r2SCAN meta-GGA gives DyH2 [Fm-3m] a ΔEf of -0.8 eV per atom. As measured, it has a formation enthalpy of -52.7 kcal/mol (from dissociation pressures).
r2SCAN meta-GGA predicts that cesium aluminate (CsAlO2) [Fd-3m] has an electric field gradient Vzz at Cs of 0.00 ×10²¹ V/m², an electric field gradient Vzz at Al of 0.00 ×10²¹ V/m², an electric field gradient Vzz at O of 3.53 ×10²¹ V/m², an electric field gradient asymmetry η at the oxygen nucleus of 0.00, a magnitude of the O quadrupole coupling constant of 2.19 MHz and a maximum oxygen nuclear quadrupole resonance (NQR) frequency of 0.656 MHz.
r2SCAN+rVV10 gives a P63/mmc BN (0001)/R-3m CdCl2 (0001) stack a work of separation (WoS) of 0.258 J/m^2, a shortest nearest-neighbour distance across the interface of 3.38 angstrom and an interface dipole potential of -0.0352 eV.
r2SCAN+SOC gives MgRh5Y4 [P4/mmm] a DOS near EF (about ±0.4 eV) of 0.402 states/eV per atom.
GW (G0W0@r2SCAN) predicts that Ca2O8Zr3 [C2/m] has a calculated band gap of 6.2 eV.
HSE06 hybrid DFT predicts that Mn2FeIn [F-43m] (remark: not the ground state) has a DOS near EF (about ±0.2 eV) of 0.350 states/eV per atom, a spin polarisation of the electronic states near the Fermi level of -42.24 %, a Voigt–Reuss–Hill shear modulus of 35.83 GPa, a polycrystalline Young's modulus (Hill) of 92.96 GPa, an elastic stiffness c11 of 88.39 GPa and an elastic stiffness c12 of 70.31 GPa.
r2SCAN+rVV10 predicts that melt-quenched amorphous 64.6TiO2·31.2HfO2·4.2Ta2O5 (remark: a learned potential made the glass) has a density ρ of 5.966 g/cm3, an elastic modulus of 120.469 GPa, a ⟨CN_cation⟩ of 5.877, a mean bond length ⟨d⟩ of 1.996 angstrom and a per-atom formation energy of -3.384 eV per atom.
r2SCAN+rVV10 with HSE06 band edges gives a film of Cu (001) on pseudobrookite-structured Ta3N5 (110) an n-type SBH of 0.35 eV.
r2SCAN+rVV10 predicts that Al2PSb [P-4m2] (T = 300 K) has a third-order force as a percentage of the second-order force for classical thermal displacements of 17, a percentage share of four-phonon interactions in the scattering of heat-conducting phonons of 12 and an off-diagonal contribution to lattice thermal conductivity in percent of 0.00.
r2SCAN+rVV10 with HSE06 band edges gives P63/mmc Hf (0001)/P63/mmc LaSeF (10-10), lattice match 2 (remark: this method failed a lab check: a barrier's change between two metals on one substrate) an n-type SBH of 0.00863 eV and a p-type SBH of 2.44 eV.
DFT-LDA predicts that Hf2MnNi3 [R-3m] (all spins aligned parallel) has a volume of 13 Å³/atom.
r2SCAN+rVV10 predicts that C9H14O2 [P21] has an electron effective mass mn* (density of states) of 11 m_e, an effective density of states in the conduction band at 300 K of 9.6e+20 cm⁻³, an energy of the next conduction band above the lowest one of 0.00 eV, an effective mass of holes of 4.8 m_e, a hole density-of-states effective mass of 7.0 m_e and a Nv at 300 K of 4.6e+20 cm⁻³.
r2SCAN meta-GGA predicts that Ca2InRh4Sb3 [P-4m2] has a L* of 78, a CIELAB a* (+ red, − green) of -2, a CIE 1976 b* coordinate of 10 and a chroma C* of 10.
r2SCAN+rVV10 predicts that C16H16O6 [P-1] has an electron effective mass mn* (density of states) of 5.1 m_e, an effective density of states in the conduction band at 300 K of 2.9e+20 cm⁻³, an energy of the next conduction band above the lowest one of 0.29 eV, an effective mass of holes of 4.0 m_e, a hole density-of-states effective mass of 3.4 m_e and a Nv at 300 K of 1.6e+20 cm⁻³.
r2SCAN+rVV10 predicts that LaGaBi2 [P6/mmm] has a volume of 29 Å³/atom. Measurements on it find a volume of 29.10 Å³/atom (295 K, diffraction).
DFT (PBEsol) predicts that Al5As3P2 [I-4m2] (pressure: 4 GPa) has a volume of 21 Å³/atom.